Q: What does r²SCAN give for monoclinic VReSn2As2 (#11)?
A: The enthalpy of formation is -0.07 eV/atom.

Q: What does r²SCAN, for the best-conducting or the mean polarisation give for HfGa2-type TiAl2?
A: The ħω_p of the lowest plasmon (most conductive polarisation or polarisation average) is 16.69 eV.

Task: estimate the LDA result for rhombohedral B2AsSb (#160) (P = 4 GPa).
Answer: hole effective mass (harmonic mean over directions) 0.230 m_e

Q: What does r²SCAN+rVV10 give for monoclinic KAg2VS4 (#3)?
A: The magnetic moment is 0.00 μ_B/atom.

Q: What does r²SCAN give for orthorhombic CaAgSb (#62)?
A: The high-frequency dielectric constant is 13.83, the lowest Γ-point optical vibrational wavenumber is 38 cm⁻¹ and the highest zone-centre phonon wavenumber with the longitudinal-optical (LO) correction is 211 cm⁻¹.

Task: estimate the r²SCAN+rVV10 result for CsPbSn4 (P6/mmm).
Answer: magnetic moment 0.00 μ_B/atom

Task: estimate the optB86b-vdW result for TlOCl (R-3m).
Answer: volumetric mass density 7.36 g/cc and energy relative to competing phases 11 meV/atom

Q: What does PBE give for antifluorite Li2Te?
A: The hole effective mass (harmonic mean over directions) is 0.469 m_e.

Task: estimate the r²SCAN+rVV10 result for hexagonal BaAuAl (#194).
Answer: volumetric mass density 6.91 g/cc, energy relative to competing phases 127 meV/atom, cohesive energy 3.81 eV/atom and DOS at E_F 0.79 per eV per atom

Q: What does SevenNet-l3i5+D3(BJ) (machine-learned potential) give for monoclinic GaAl2BAs4 (#8) (+2.4% uniaxial strain parallel to [100])?
A: The strain energy is 2.972 meV/atom and the longitudinal stress in uniaxial tension (+) or compression (−) is 1.976 GPa.

Task: estimate the r²SCAN+rVV10 result for monoclinic Cs2RbTe2 (#12).
Answer: volumetric mass density 3.99 g/cc, energy relative to competing phases 65 meV/atom and cohesive energy 2.60 eV/atom

Task: estimate the VASP (PBEsol) result for GaAs doped to 10^17.3 cm⁻³ with magnesium, grown at 1000 °C in 10^−4 bar of hydrogen with the anion chemical potential a fraction 0.37 of the way from the anion-poor to the anion-rich limit, and subsequently annealed at 600 °C.
Answer: log10 of the hole concentration in cm⁻³ 17.38, compensating charge density (log10 of the value in cm⁻³) 14.24 and supersaturation in energy terms -0.912 eV

Q: What does optB88-vdW give for rhombohedral BaScAlB2O7 (#146)?
A: The mixing energy relative to BaAl2B2O7 and BaSc2B2O7 in the R32 structure is 3.395 meV/atom.

Q: What does r²SCAN+rVV10 give for tetragonal Cs2SnICl5 (#107)?
A: The enthalpy of formation is -1.73 eV/atom.

Task: estimate the G0W0 with spin-orbit coupling result for cubic Cs2ScInBr6 (#225).
Answer: theoretical E_g 4.10 eV

Q: What does r²SCAN+rVV10 fit to orders, mean field give for tetragonal KNiBr3 (#140)?
A: The MFA antiferromagnetic transition temperature T_N by energy-mapping analysis is 769 K.

Q: What does r²SCAN+rVV10 give for rhombohedral Ca3N2H4 (#166)?
A: The magnetic moment is 0.00 μ_B/atom.

Q: What does r²SCAN give for Li2AgIn (F-43m)?
A: The magnetic moment is 0.00 μ_B/atom.

Task: estimate the PBE result for ε-TiH2 ([001]–[110] shear strain: +1.12%).
Answer: near-Fermi-level density of states (DOS, window half-width ≈ 0.2 eV) 0.373 states/eV per atom and mean Fermi velocity ⟨v_F⟩ 2.519 10⁵ m/s

Q: What does r²SCAN give for BaPtSi (P213)?
A: The enthalpy of formation is -1.08 eV/atom.

Task: estimate the r²SCAN result for tetragonal Ba2HfSnO6 (#123).
Answer: CBM effective mass 0.39 m_e

Task: estimate the PBEsol, at 300 K with vibrations result for HfZr5 (P-62m).
Answer: mean atomic volume at room temperature from the PBEsol functional with lattice vibrations 22.46 Å³ per atom

Q: What does PBEsol give for Ta3Mo (Fm-3m)?
A: The near-Fermi-level density of states (DOS, window half-width ≈ 0.4 eV) is 1.021 states/eV per atom, the G_H is 69.63 GPa, the isotropic Young's modulus in the Voigt–Reuss–Hill (VRH) scheme is 189.4 GPa, the Γ-point frequency of the computational cell's topmost phonon branch is 202.8 cm⁻¹, the mixing enthalpy (reference states: Mo and Ta, both in space group Im-3m) is -68.61 meV/atom and the polycrystalline Poisson's ratio ν (Hill average) is 0.360.

Q: What does PET-MAD-S 1.6+D3(BJ) (machine-learned potential) give for trigonal Hg2STe (#156) (keeping the Cd2STe lattice)?
A: The lowest ω_opt(Γ) (< 0 if imaginary) is 20.89 cm⁻¹.

Task: estimate the HSE06 result for TaO2F (Pmma).
Answer: theoretical E_g 4.36 eV
Experiment gives TaO2F (perovskite-type with empty A site, Pm-3m) a band gap of 4.1 eV (powder, diffuse reflectance).

Task: estimate the LDA result for orthorhombic CrSBr (#59).
Answer: magnetic moment 1.00 μ_B/atom
Experiment gives CrSBr (Pmmn) a saturation moment per atom of 0.9167 μB (orthorhombic layered van der Waals, single crystal, in a saturating field, magnetization).

Task: estimate the isotropic Eliashberg theory in PBEsol result for cubic MgZr2Re (#225).
Answer: isotropic Eliashberg T_c 0.1 K

Task: estimate the r²SCAN result for trigonal SrMgBiH (#156).
Answer: volume per atom 24.8 Å³ per atom

Task: estimate the PBE result for tetragonal HfZrCN (#123) (remark: without LO-TO splitting).
Answer: maximum zone-center phonon frequency (no LO-TO splitting) 538 cm⁻¹

Q: What does r²SCAN give for trigonal SnGe2O6 (#162) (temperature: 300, carriers: electrons, doping: 19)?
A: The deformation potential constant E_1 for electrons is 13.00 eV, the optical dielectric constant (AMSET input) is 4.1, the static relative permittivity supplied to AMSET is 12.2, the polar phonon effective energy ħω_eff is 72 meV and the AMSET input longitudinal modulus is 403 GPa.

Q: What does r²SCAN give for rhombohedral Ni3Al6Si (#166)?
A: The volumetric mass density is 4.33 g/cc, the energy relative to competing phases is 32 meV/atom, the cohesive energy is 4.47 eV/atom and the DOS at E_F is 0.21 per eV per atom.

Q: What does PBE+D3 give for tetragonal CdSn2ZnO4 (#107)?
A: The hole effective mass (harmonic mean over directions) is 0.974 m_e.